Experimental results

MoS2 (1T, P-3m1, Z = 1, single crystal, single-crystal X-ray diffraction) | experimental | conventional cell volume 52.39 Å³
Li3N (hexagonal alpha-Li3N, P6/mmm, 4 atoms per cell, X-ray diffraction) | experimental | conventional cell volume 44.7 Å³
NaCo2As3O10 (P-1, Z = 2, 298 K, diffraction) | experimental | conventional cell volume 398.2 Å³
Nb2S3O14 (Pna21, Z = 4, 153 K, diffraction) | experimental | conventional cell volume 1011 Å³
C3H6O3N8 (P21/c, 80 atoms per cell, 150 K, diffraction) | experimental | conventional cell volume 737.1 Å³
GdRh4B4 (CeCo4B4 type, P42/nmc, 18 atoms per cell) | experimental | conventional cell volume 209.1 Å³
CaV3O7 (Pnma, Z = 4, 100 K, diffraction) | experimental | conventional cell volume 571 Å³
NiC4N14H6 (P-1, 50 atoms per cell, 293 K, diffraction) | experimental | conventional cell volume 511.6 Å³
K2HS2NO7 (P21/c, 52 atoms per cell, diffraction) | experimental | conventional cell volume 779.7 Å³
MnO2 (α (hollandite type), I4/m, 24 atoms per cell) | experimental | conventional cell volume 279.6 Å³
BaS (rocksalt, Fm-3m, Z = 4, literature experiment) | experimental | conventional cell volume 260.5 Å³
RbCaF3 (cubic perovskite, Pm-3m, Z = 1) | experimental | conventional cell volume 88.12 Å³
B (alpha-rhombohedral, R-3m, hexagonal axes, 36 atoms per cell) | experimental | conventional cell volume 261.9 Å³
BaCu8P4 (I4/m, Z = 2, diffraction) | experimental | conventional cell volume 402.8 Å³
Na (hcp, P63/mmc, 2 atoms per cell) | experimental | conventional cell volume 75.7 Å³
LaNi2P2 (I4/mmm, Z = 2, 295 K, X-ray diffraction) | experimental | conventional cell volume 154.4 Å³
NaUO3 (Pnma, Z = 4, diffraction) | experimental | conventional cell volume 282.3 Å³
Sr2CrO4 (I4/mmm, Z = 2, powder XRD) | experimental | conventional cell volume 182.4 Å³
NbC (face-centred cubic, Fm-3m, Z = 4) | experimental | conventional cell volume 87.88 Å³
SmOs4B4 (NdCo4B4 type, P42/n, Z = 2, X-ray diffraction) | experimental | conventional cell volume 227.1 Å³
K3HgN5O11 (Pnma, Z = 4, diffraction) | experimental | conventional cell volume 1227 Å³
Sr2VO4 (tetragonal K2NiF4-type, I4/mmm, Z = 2, ceramic, powder diffraction) | experimental | conventional cell volume 184.8 Å³
Cs2PtC2 (P-3m1, Z = 1, diffraction) | experimental | conventional cell volume 143.6 Å³
Ca(OH)2 (portlandite, P-3m1, 5 atoms per cell) | experimental | conventional cell volume 54.49 Å³
Ti3Pt (A15, Pm-3n, 8 atoms per cell) | experimental | conventional cell volume 127.5 Å³
KCu3Te2 (C2/m, Z = 4, diffraction) | experimental | conventional cell volume 567.9 Å³
LaRh2As2 (CaBe2Ge2-type tetragonal, P4/nmm, 10 atoms per cell, 300 K, x-ray diffraction) | experimental | conventional cell volume 183.9 Å³
GdB6 (cubic, Pm-3m, Z = 1) | experimental | conventional cell volume 69.48 Å³
Co(HO)2 (P-3m1, Z = 1, 293 K, neutron powder diffraction) | experimental | conventional cell volume 40.6 Å³
AuGa2 (fluorite, Fm-3m, Z = 4, 298 K) | experimental | conventional cell volume 224.8 Å³
TiAl2 (Cmmm, Z = 4, diffraction) | experimental | conventional cell volume 193 Å³
Ca3Cr2(SiO4)3 (garnet, Ia-3d, Z = 8) | experimental | conventional cell volume 1737 Å³